In experiments on Na3PO4 (P-421c), the heat capacity is 36.68 cal/(mol K) (298.15 K, adiabatic calorimetry).
Task: estimate the a learned potential, harmonic, at constant volume, on a structure that the potential relaxed and DFT didn't result for trisodium phosphate (Na3PO4) in Pnma.
Answer: harmonic vibrational heat capacity at T = 298 K using a machine-learning force field (MLFF) 147.2 J/(mol K)

Q: What does a learned potential, harmonic, at constant volume, on a structure that the potential relaxed and DFT didn't give for Ca4Ga3Al3O12Te in P-43n?
A: The harmonic vibrational heat capacity at T = 298 K using a machine-learning force field (MLFF) is 421 J/(mol K).

Q: What does a learned potential, harmonic, at constant volume, on a structure that the potential relaxed and DFT didn't give for Sc4OSe5 in C2/m (element: O)?
A: The harmonic vibrational heat capacity at T = 298 K using a machine-learning force field (MLFF) is 228 J/(mol K).

Q: What does a learned potential, harmonic, at constant volume, on a structure that the potential relaxed and DFT didn't give for Na3Al3B4O12 in I-43d (element: Na)?
A: The harmonic vibrational heat capacity at T = 298 K using a machine-learning force field (MLFF) is 339 J/(mol K).

Task: estimate the PET-MAD, harmonic, at constant volume, on a structure that the potential relaxed and DFT didn't result for Ba2MgCl6 in P21/c.
Answer: harmonic vibrational heat capacity at T = 298 K using a machine-learning force field (MLFF) 213.3 J/(mol K)

Q: What does a learned potential, harmonic, at constant volume, on a structure that the potential relaxed and DFT didn't give for CsMgH3 in Pm-3m?
A: The harmonic vibrational heat capacity at T = 298 K using a machine-learning force field (MLFF) is 72.5 J/(mol K).

Q: What does a learned potential, harmonic, at constant volume, on a structure that the potential relaxed and DFT didn't give for NaBa3SbO6 in R-3c (element: Sb)?
A: The harmonic vibrational heat capacity at T = 298 K using a machine-learning force field (MLFF) is 230 J/(mol K).

Task: estimate the a learned potential, harmonic, at constant volume, on a structure that the potential relaxed and DFT didn't result for Gd2BeO4 in P2_1/c.
Answer: harmonic vibrational heat capacity at T = 298 K using a machine-learning force field (MLFF) 129.5 J/(mol K)

Q: What does a learned potential, harmonic, at constant volume, on a structure that the potential relaxed and DFT didn't give for ScMgPd in P-62m?
A: The harmonic vibrational heat capacity at T = 298 K using a machine-learning force field (MLFF) is 70.2 J/(mol K).

Task: estimate the a learned potential, harmonic, at constant volume, on a structure that the potential relaxed and DFT didn't result for sodium dithiophosphate (Na3PO2S2) in Cm.
Answer: harmonic vibrational heat capacity at T = 298 K using a machine-learning force field (MLFF) 161.6 J/(mol K)

Task: estimate the a learned potential, harmonic, at constant volume, on a structure that the potential relaxed and DFT didn't result for HgOH2Cl2 in P2_1.
Answer: harmonic vibrational heat capacity at T = 298 K using a machine-learning force field (MLFF) 107.4 J/(mol K)

Experiment gives Gd2O3 (Ia-3) a heat capacity of 106.7 J/(mol K) (298.15 K, evaluated compilation).
Task: estimate the a learned potential, harmonic, at constant volume, on a structure that the potential relaxed and DFT didn't result for hexagonal Gd2O3 in P-3m1.
Answer: harmonic vibrational heat capacity at T = 298 K using a machine-learning force field (MLFF) 103.5 J/(mol K)